- Nb₂O₅ (space group I4₁/amd, #141), gap: G0W0, wavelength: 589, thickness: 500: DFT (r2SCAN) computed Kane energy at the minimum direct band gap 0.00 eV
- Na2Cu8Se5 (space group I4/mmm): hybrid DFT (HSE06) net magnetic moment μ 0.0 μB/atom
- antiperovskite Mn₃NRh, (100) facet: RPBE adsorption energy of atomic hydrogen at the GGA-RPBE level -0.52 eV, adsorption energy of atomic nitrogen at the GGA-RPBE level -0.49 eV, hydrogen adsorption energy minus nitrogen adsorption energy calculated with the RPBE functional -0.03 eV
- rhombohedral Sb, at 2 GPa: DFT (LDA) V/N 28 Å³/atom [experiment: Sb (R-3m) at ambient pressure: volume = 30.20 Å³/atom (diffraction)]
- Br₆PdTc (space group R3, #146): r²SCAN+rVV10 V/N 27 Å³/atom
- Gd₂O₇Zr₂ pyrochlore: DFT (r2SCAN) V/N 13 Å³/atom
- BBaCuS₃ (space group C2/m, #12): DFT (r2SCAN) crystal density 3.72 g/cm^3, decomposition energy ΔE_d (compound minus competing phases) 37 meV/atom, atomisation energy per atom 4.62 eV/atom
- BrCY (space group C2/m, #12): DFT (r2SCAN) net magnetic moment μ 0.0 μB/atom
- L12 TiZn3 (space group Pm-3m): DFT-PBEsol a 3.855 angstrom, crystal density 7.073 g/cm^3, nearest-neighbor distance averaged over all atoms 2.726 angstrom [experiment: a = 3.958 Å (L1_2 (AuCu3 type))]
- Li3AuO4 (space group Cmmm): DFT (r2SCAN) heat of formation -1.2 eV/atom
- L12 Rh₃Ta: DFT-PBE V/N 15 Å³/atom [experiment: volume = 14.38 Å³/atom (diffraction)]
- AlC₂Nb (space group P3m1, #156): DFT (r2SCAN) V/N 13 Å³/atom
- Ge₂TaTi (space group Pmmm, #47): DFT (r2SCAN) V/N 16 Å³/atom
- Li₃P₂Zr (space group P-3m1, #164): DFT-PBEsol net magnetic moment μ 0.0 μB/atom
- Tl2Pd3Se4 (space group Fmmm): r²SCAN+rVV10 heat of formation -0.4 eV/atom
- As2O3 (space group I-43d): DD-r²SCANH with spin-orbit coupling computed energy band gap 5.7 eV [experiment: As2O3 (phase not stated): band gap = 4.0 eV]
- galena (PbS), neutral S on the Pb site, 32-atom cell, S-rich: DFT-PBEsol ΔE_f 1.8 eV
- Ca₃GeS₄ (space group R3m, #160), start: r²SCAN: GW (G0W0@r²SCAN) computed energy band gap 2.0 eV
- CsPbCl2F (space group Amm2): r²SCAN+rVV10 heat of formation -2.1 eV/atom
- AuCd-type MoPt: PET-OMAD-S (machine-learned potential) Hill shear modulus 141.7 GPa, E_VRH 365.2 GPa, Poisson's ratio (Voigt–Reuss–Hill average) 0.288, aggregate compressional wave velocity V_P 5.414 km/s, transverse elastic wave velocity in the polycrystal 2.952 km/s, Debye temperature derived from elastic moduli 398.7 K
- SrBiI (space group I4/mmm): r²SCAN+rVV10 heat of formation -1.4 eV/atom
- HgMgS₂ (space group P-4m2, #115): PET-OMAD-S (machine-learned potential) (remark: without LO-TO splitting) highest Γ-point phonon frequency 346 cm⁻¹
- macedonite (O₃PbTi): hybrid DFT (HSE06) V/N 14 Å³/atom [experiment: volume = 12.66 Å³/atom (90 K, diffraction)]
- FGdSe (space group P4/nmm, #129): DFT (r2SCAN) computed energy band gap 1.2 eV